DFT results

| Compound | Space group | Case | Method | Remark | Result | measured |
|---|---|---|---|---|---|---|
| Ti2NbN3 | Immm | - | rev-vdW-DF2 | - | calculated band gap 0.0 eV | - |
| Ti3InB | Pm-3m | - | phonons alone in PBEsol, at 300 K | - | mean free path of electrons at 300 K 3.1 nm | - |
| LuNi5P3 | Cmcm | - | r2SCAN | - | density 8.16 g/cm³; energy above competing phases 54 meV/atom; cohesive energy 4.97 eV/atom; states at Fermi level 0.46 per eV per atom | - |
| ScInN2 | R3m | +0.75% uniaxial strain along [11-20] | PBEsol | - | longitudinal speed of sound in a polycrystal 6.187 km/s; transverse speed of sound in a polycrystal 2.953 km/s; elastic Debye temperature 403.0 K | - |
| HfZrCAs | P4/mmm | - | PBE+SOC | - | density of states within about 0.2 eV of the Fermi level 0.324 states/eV per atom; mean Fermi velocity 7.237 10⁵ m/s | - |
| fluorite-type PtGa2 | Fm-3m | - | r2SCAN | - | volume 17 Å³ per atom | volume 17.21 Å³/atom (diffraction) |
| AlB2-type lutetium diboride | - | - | r2SCAN | - | resistivity at 300 K 10 μΩ cm | - |
| ScTaS4 | P2/m | - | HSE06 | - | calculated least direct gap 0.84 eV | - |
| HgBeF4 | I4_1/a | temperature: 300 | Boltzmann equation in r²SCAN | - | mean lattice thermal conductivity in r2SCAN at 300 K 2.39 W/(m K); lattice thermal conductivity in its worst direction at 300 K by the Boltzmann equation in r2SCAN 1.76 W/(m K); ratio of the best direction's lattice thermal conductivity to the worst's at 300 K by the Boltzmann equation in r2SCAN 1.54; share of the lattice thermal conductivity that is tunnelling between modes at 300 K by the Boltzmann equation in r2SCAN 16 % | - |
| Ba2WCu2P4 | P4_2/nnm | - | r2SCAN | - | shear modulus 39 GPa; Young's modulus 96 GPa | - |
| KTaS2 | P6_3/mmc | - | HSE06 | - | calculated least direct gap 1.77 eV | - |
| CsPtTl | P2_1/m | no spin | r2SCAN | - | formation energy -0.2 eV per atom | - |
| Lu2ZrSe4 | Cmmm | - | r²SCAN+rVV10 | the magnetic order is undecided | largest atomic moment 0.25 μB; magnetisation 0.00 T; size of the spin polarisation at Fermi level 0.0 %; lead of parallel spins over the best other order -3 meV per magnetic atom | - |
| MnP-type rhodium monosilicide | - | - | PBEsol | - | volume 13 Å³ per atom | RhSi (P21/c): volume 13.04 Å³/atom (diffraction) |
| Ta2WC3 | P6_3/mmc | - | r2SCAN | - | volume 11 Å³ per atom | - |
| corundum-type diindium trioxide | - | (0001) face, 12.3 Å film | PBE | - | mean distance to the nearest neighbour 2.111 Å; distance between the film's outermost nuclei 10.13 Å; shortest distance between two atoms 2.009 Å | - |
| PtGeO4 | I41md | - | r2SCAN | - | density 9.08 g/cm³; cohesive energy 4.71 eV/atom | - |
| CsYZnSe3 | Cmcm | - | r²SCAN, of the electrons alone | - | birefringence 0.304; refractive index 2.244 | - |
| MoIr3 | P6_3/mmc | - | PBEsol | - | volume 14 Å³ per atom | volume 14.29 Å³/atom (diffraction) |
| InGa3AlAs5 | Cm | neutral gallium interstitial, 30-atom cell | r2SCAN | doubtful | net spin moment of the cell 0.332 μB; largest spin moment on one atom 0.021 μB | - |
| KMnWF6 | P4mm | - | r²SCAN+U | - | density 4.41 g/cm³ | - |
| Zr2NbH2 | I4/mmm | - | r2SCAN | - | density 6.61 g/cm³; energy above competing phases 144 meV/atom; cohesive energy 4.74 eV/atom; states at Fermi level 0.79 per eV per atom | - |
| Cs4Cu4Se5 | C2/m | no spin | r2SCAN | - | calculated band gap 0.0 eV | - |
| SrCaSi2N4 | I-4 | - | r2SCAN | - | net magnetic moment 0.0 μB per atom | - |
| NaLiGd2O4 | P2_1 | - | r2SCAN | - | density 6.08 g/cm³; energy above competing phases 25 meV/atom; cohesive energy 5.74 eV/atom | - |
| SiC2F5 | P-1 | - | r2SCAN | - | density 2.09 g/cm³; energy above competing phases 52 meV/atom; cohesive energy 5.41 eV/atom | - |
| Bi3SbTe6 | Pm | sheet, 3 layers | PBE+D3(BJ) | - | cleavage energy 0.4 J/m² | - |
| Y2PtGe6 | Cm | - | r2SCAN | - | formation energy -0.6 eV per atom | - |
| Ba2SrTaO5(OH) | P1 | - | HSE06 | - | calculated least direct gap 5.67 eV | - |
| LiAuIn4 | P4/nbm | - | r2SCAN | - | volume 22 Å³ per atom | - |
| AuCuGe2 | P-3m1 | - | PBEsol | - | volume 17 Å³ per atom | - |
| CaInN | P4/nmm | - | r²SCAN+rVV10 | - | share of sunlight that a flat surface absorbs 47 %; plasmonic quality −ε1/ε2 at 633 nm 0.00; reflectance at 633 nm 42 % | - |